[HISS+SOC] ordered In0.75Al0.25P (I-42m): calculated E_gap = 2.37 eV [experiment: In0.75Al0.25P (alloy, P63mc): band gap = 2.05 eV (nanostructure, 300 K, cathodoluminescence)]
[HSE06] C16H28N2NiO8 (P-1): calculated E_gap = 4.24 eV
[r²SCAN] SrMgAl (Pnma): hyperbolic bandwidth = 0.00 eV, average interband ε₂ between 800 and 2500 nm = 30
[r²SCAN] Ni5AuAl4 (P4/mmm): mean net atomic charge of Ni from Bader analysis = -1.44 e, mean net atomic charge of Au from Bader analysis = -0.39 e, mean net atomic charge of Al from Bader analysis = 1.90 e
[r2SCAN shifted to the HSE06 gap] RbNaSnF6 (P-31c): E_onset (direct absorption, α = 1/μm) = 8.33 eV, calculated absorption onset relative to the band gap = 0.39 eV, E_onset (direct absorption, α = 10/μm) = 8.59 eV, direct contribution to the absorption coefficient at 589 nm = 0.00 per μm, photovoltaic efficiency limit of a 0.5 μm film from direct optical transitions = 0.0 %
[r²SCAN] Sc3ZnN (Cmcm): ρ × λ (worst axis) = 52.3 ×10⁻¹⁶ Ω m², degree of transport spin polarisation = -5 %
[r²SCAN] CsRbGeCl4 (I4mm), +1% uniaxial strain along [110]: strain energy E_s = 0.241 meV per atom, axial stress under uniaxial loading (tensile positive) = 0.233 GPa
[r2SCAN+U+rVV10] Cs2KMnCl6 (I4/mmm): number of 5p electrons per cesium atom in filled states = 6.0, centroid of the occupied Cs 5p PDOS (E_VBM = 0) = -6.70 eV, number of 3p electrons per potassium atom in filled states = 6.0, centroid of the occupied K 3p PDOS (E_VBM = 0) = -11.91 eV, number of 3d electrons per manganese atom in filled states = 5.0, centroid of the occupied Mn 3d PDOS (E_VBM = 0) = -3.87 eV
[r2SCAN+rVV10] CsLiTlI3 (Cmcm): calculated spin-orbit-corrected direct band-gap energy = 2.96 eV
[r²SCAN] ordered Ge0.5Si0.5 (C2/m): highest phonon frequency ω_max = 498 cm-1, DOS-weighted average phonon frequency ω_av = 262 cm-1, Debye temperature from the first moment of the phonon density of states = 503 K, max. phononic bandgap width = 51 cm-1, zero-point energy = 48.7 meV per atom, constant-volume specific heat capacity at 298 K = 0.425 J g⁻¹ K⁻¹
[r²SCAN] Li4GaRhO6 (C2): number of 2p electrons per oxygen atom in filled states = 5.0, band center ε_2p − E_F of occupied O states = -3.10 eV
[r2SCAN + spin-orbit coupling] ordered Ga0.5Al0.5O (R-3m), electron transport (remark: The undoped crystal's own electrons and holes change the coefficient by 10 μV/K or more up to 10²⁰ per cm³ at 300 K, up to 10²⁰ at 600 K and up to 10²⁰ at 900 K, and the second set's often at heavier doping and lower temperature too. Those values, of which some even have their sign reversed, hang on the overlap, and on giving electrons and holes the same relaxation time. r2SCAN can close a real gap. HSE06 gives these bands a gap of 0.08 eV): peak τ-scaled power factor σS²/τ at 300 K = 23 ×10¹⁰ W/(m K² s), peak τ-scaled power factor σS²/τ at 600 K = 74 ×10¹⁰ W/(m K² s), peak τ-scaled power factor σS²/τ at 900 K = 140 ×10¹⁰ W/(m K² s)
[r²SCAN] CaAl2As2O7 (R32): Pugh's ratio B/G = 2.54, P-wave velocity V_P = 5.81 km s⁻¹, transverse sound velocity = 2.95 km s⁻¹, mean sound speed = 3.31 km s⁻¹, T_Debye = 405 K, lower limit of lattice thermal conductivity = 1.1 W/(m·K)
[r²SCAN] LiNbF6 (R-3): phonon frequency ω of the mode with the highest Raman intensity = 686 cm-1, area fraction of the most intense Raman line in per cent = 46, Raman efficiency of the strongest peak = 70 ×10⁻⁹ per cm per sr, Raman efficiency (total) = 150 ×10⁻⁹ per cm per sr, Tr(ε_∞)/3 = 2.20
[r2SCAN+rVV10] LaAsO3 (R-3m): splitting of the top two valence bands = 0.01 eV
[r²SCAN] cubic zirconium oxysulfide: V/N = 15.6 A^3/atom [experiment: volume = 15.40 Å³/atom (diffraction)]